Simulation summary

Formula	Symmetry	System	experimental value	Theory	Remark	Result
(010) Cu3Sn(PO4)4 surface	Pm	terminated by 2 O, with Cu2P2O4 beneath, from the bulk band edges	-	r2SCAN meta-GGA	-	conduction band minimum below the vacuum level 7.90 eV
ZrTiGeSi3	Pmma	-	-	r2SCAN meta-GGA	-	mean atomic volume 15.9 Å³ per atom
Sr6YAl(BO3)6	R-3	-	-	r2SCAN meta-GGA	-	electron density-of-states effective mass 0.53 m0; effective DOS N_c (T = 300 K) 9.6e+18 cm^-3; energy of the next conduction band above the lowest one 0.43 eV; effective mass (holes) 18 m0; density-of-states mass m_d* for holes 20 m0; N_v at 300 K 2.2e+21 cm^-3
Cr(110) on N-ended TaN(0001) (tungsten carbide structure)	-	-	-	r2SCAN+rVV10	-	interface separation energy 5.60 J/m^2; interfacial work of adhesion (bounded above by 2γ of the metal) 5.60 J/m^2; equilibrium wetting angle θ_eq 38.1 °; interface spacing 1.34 Å
YBiOSe2	P4/nmm	-	-	r2SCAN shifted to the HSE06 gap with spin–orbit coupling	-	direct absorption coefficient at 589 nm 59 per μm; ideal solar cell efficiency η (thickness L = 0.5 μm, direct absorption) 11.6 %
Ti3Ta	Cmcm	-	-	r2SCAN meta-GGA	-	absorptive part ε_2 of the interband dielectric function averaged from 800 to 2500 nm 33
Cu3N	Pm-3m	-	-	DFT (PBEsol)	-	wavenumber of the lowest-lying optical phonon at the Brillouin zone centre (negative if imaginary) 89.46 cm^-1
Na3As	P63/mmc	interstitial Na	-	HSE06 hybrid DFT	-	(+/0) donor level above the valence band 0.74 eV; donor ionization energy (+/0) 0.00 eV
filled skutterudite LaCo4P12	-	-	-	r2SCAN meta-GGA	-	P 3p PDOS per atom integrated over occupied states 3.4; band center ε_3p − E_F of occupied P states -5.36 eV
NaH	Pm-3m	-	NaH (Fm-3m): refractive index 1.47 (at 589 nm, 298 K)	r2SCAN shifted to the HSE06 gap	-	long-wavelength refractive index 1.71; optical dielectric constant 2.91; 589 nm refractive index 1.75; photon energy hν at the 1 per micron onset of direct absorption 5.72 eV; calculated energy difference ΔE (absorption onset minus band gap) 3.84 eV; photon energy hν at the 10 per micron onset of direct absorption 5.73 eV
AgV(SO4)2	C2/m	-	-	r2SCAN+U shifted to the HSE06 gap	-	index of refraction at 589 nm along a principal axis tilted 19° from a 1.72; b-axis refractive index at 589 nm 1.78; RI at 589 nm (20° from the c axis) 1.79
BaYTl2	P4/mmm	-	-	r2SCAN meta-GGA	-	Ba-site V_zz -8.47 ×10²¹ V/m²; η_Q(Ba) 0.00; Ba quadrupolar coupling constant C_Q (absolute value) 48.3 MHz; max. NQR freq. (Ba) 24.2 MHz; Y-site V_zz 5.44 ×10²¹ V/m²; η_Q(Y) 0.00
NaLi2PS4	I-42m	-	-	r2SCAN meta-GGA	-	P 3p PDOS per atom integrated over occupied states 2.8; S 3p PDOS per atom integrated over occupied states 4.9; VBM-referenced center of mass of the occupied S 3p partial DOS -1.95 eV
In3NpBr7	Cm	-	-	r2SCAN+rVV10	-	b-axis electron effective mass 5.2 m0; m_e* at 10° from a 12 m0; electron effective mass m_e* at 10° from the (001) normal 20 m0
MgTaN2	P4/mmm	-	-	r2SCAN meta-GGA	-	λ_dip (reflectance) 470 nm; minimum reflectance of the dip 8 %
rhombohedral BaBiO3	R-3	-1.6% uniaxial strain along [0001]	unstrained BaBiO3 (breathing-distorted perovskite, C2/m): highest zone-centre phonon 565 cm⁻¹ (Raman scattering)	r2SCAN meta-GGA	without LO-TO splitting	highest optical phonon frequency at Γ 525 cm^-1
Ra2MgMoO6	Fm-3m	-	-	HSE06 hybrid DFT	-	calculated bandgap 3.50 eV
Sc3MgC	P63/mmc	-	-	r2SCAN meta-GGA	-	Mg quadrupolar coupling constant C_Q (absolute value) 1.07 MHz; max. NQR freq. (Mg) 0.322 MHz; C-site V_zz -0.72 ×10²¹ V/m²; η_Q(C) 0.00
Se	Cc	-	-	r2SCAN+rVV10	-	Se 4p PDOS per atom integrated over occupied states 4.1; VBM-referenced center of mass of the occupied Se 4p partial DOS -2.99 eV
Mg3Ag4Zn	I4/mmm	-	-	r2SCAN meta-GGA	-	bare intraband plasma frequency ħω_p 8.25 eV; lowest unscreened intraband plasma energy over electric-field directions 8.04 eV; lowest volume plasmon energy E_p 8.06 eV; plasmonic FOM (−Re ε/Im ε) at 633 nm 0.56; solar absorptance α_s (opaque) 20 %; visible light transmission (VLT) through a 10 nm film 25 %
Ba3Sn4Ge2	C2/m	-	-	r2SCAN meta-GGA	-	solar absorptance α_s (opaque) 53 %; visible light transmission (VLT) through a 10 nm film 22 %; width of the hyperbolic frequency range 0.00 eV; absorptive part ε_2 of the interband dielectric function averaged from 800 to 2500 nm 12
SrAgPdSi2	I-4m2	-	-	SevenNet-l3i5 (machine-learned potential)	-	wavenumber of the lowest-lying optical phonon at the Brillouin zone centre (negative if imaginary) 85.56 cm^-1
Rb2NpCl6	Fm-3m	-	-	r2SCAN+U	-	size of the spin moment per neptunium atom with spin-orbit interaction included 2.72 μ_B; net μ_spin (SOC) 2.88 μB per formula unit
RbTlIn2I6	R3	-	-	r2SCAN+rVV10	-	shortest In–I bond length 2.92 Å; shortest Tl–I bond length 3.55 Å; shortest Rb–I bond length 3.63 Å
BaAuIn2Si	I4mm	-	-	r2SCAN meta-GGA	-	In quadrupolar coupling constant C_Q (absolute value) 166 MHz; max. NQR freq. (In) 25.7 MHz; Si-site V_zz -1.38 ×10²¹ V/m²; η_Q(Si) 0.00
TiRh5Ga2	I4/mmm	-	-	r2SCAN meta-GGA	-	ρλ product along the least favorable axis 26.3 ×10⁻¹⁶ Ω m²
K2CeThSe4	P2/m	-	-	HSE06 hybrid DFT	-	calculated bandgap 0.00 eV
Sc2GeSb2Te7	P-3m1	+1% biaxial strain in the (0001) plane	-	SCAN+rVV10	-	energy difference ΔE with respect to the unstrained lattice 1.377 meV atom⁻¹; ⟨σ_∥⟩ (tension positive) 0.778 GPa
La2Ni2Al	Cmmm	-	-	r2SCAN meta-GGA	-	width of the hyperbolic frequency range 0.00 eV; absorptive part ε_2 of the interband dielectric function averaged from 800 to 2500 nm 38
AgZn3	P-6m2	-	-	r2SCAN meta-GGA	metallic, and in good metals electrons carry most of the heat	carrier thermal conductivity at 300 K according to the Wiedemann–Franz law 110 W/(m·K); ratio of bulk to shear moduli (K/G) 2.60; speed of longitudinal sound waves 4.20 km s⁻¹; v_t 2.12 km s⁻¹; mean sound velocity v_m 2.37 km s⁻¹; Debye temp. 287 K; κ_L,min 0.77 W/(m·K)
HfV6P4	P-6m2	-	-	r2SCAN meta-GGA	-	ρλ product along the least favorable axis 32.4 ×10⁻¹⁶ Ω m²; spin polarization P of the electric current 7 %
NbS3-I	P-1	+4.5% shear strain between [100] and [010]	unstrained NbS3 (P-1): band gap 1.0 eV (photoconduction edge)	rev-vdW-DF2	-	calculated bandgap 0.18 eV